Computed values

a learned potential, harmonic, on a structure that the potential relaxed and DFT didn't predicts that KBa15Sr7GdAs16 [P1] has a lowest Γ-point optical phonon frequency from a machine-learned potential (negative if imaginary) of 23 cm-1, an ω_max(Γ) (MLIP, no LO-TO splitting) of 177 cm-1, a lowest cell-doubling zone-boundary phonon frequency (MLIP, imaginary modes shown as negative) of 15 cm-1, a wavenumber of the largest imaginary mode from a machine-learned force field (written as negative, 0 if absent) of 0 cm-1, an upper limit of the phonon spectrum predicted by an ML potential of 190 cm-1 and a first moment of the normalised phonon DOS from a machine-learned potential of 102 cm-1.
a learned potential, harmonic, on a structure that the potential relaxed and DFT didn't gives TeO₂ [P31m, No. 157] a lowest Γ-point optical phonon frequency from a machine-learned potential (negative if imaginary) of 88 cm-1, an ω_max(Γ) (MLIP, no LO-TO splitting) of 787 cm-1, a lowest cell-doubling zone-boundary phonon frequency (MLIP, imaginary modes shown as negative) of -83 cm-1, a wavenumber of the largest imaginary mode from a machine-learned force field (written as negative, 0 if absent) of -106 cm-1 and an upper limit of the phonon spectrum predicted by an ML potential of 811 cm-1. In the lab, TeO2 (alpha-TeO2 tetragonal, P41212) shows a highest zone-centre phonon of 784 cm⁻¹ (single crystal, polarized Raman).
PET-MAD, harmonic, on a structure that the potential relaxed and DFT didn't gives NiTi₂Te₅ [Cmcm, No. 63] a lowest Γ-point optical phonon frequency from a machine-learned potential (negative if imaginary) of 25 cm-1, an ω_max(Γ) (MLIP, no LO-TO splitting) of 265 cm-1, a lowest cell-doubling zone-boundary phonon frequency (MLIP, imaginary modes shown as negative) of 9 cm-1, a wavenumber of the largest imaginary mode from a machine-learned force field (written as negative, 0 if absent) of 0 cm-1, an upper limit of the phonon spectrum predicted by an ML potential of 265 cm-1 and a first moment of the normalised phonon DOS from a machine-learned potential of 129 cm-1.
PET-MAD, harmonic, on a structure that the potential relaxed and DFT didn't gives Cu₆InP₃ [Pmm2, No. 25] a lowest Γ-point optical phonon frequency from a machine-learned potential (negative if imaginary) of 11 cm-1, an ω_max(Γ) (MLIP, no LO-TO splitting) of 371 cm-1, a lowest cell-doubling zone-boundary phonon frequency (MLIP, imaginary modes shown as negative) of 5 cm-1, a wavenumber of the largest imaginary mode from a machine-learned force field (written as negative, 0 if absent) of 0 cm-1, an upper limit of the phonon spectrum predicted by an ML potential of 371 cm-1 and a first moment of the normalised phonon DOS from a machine-learned potential of 181 cm-1.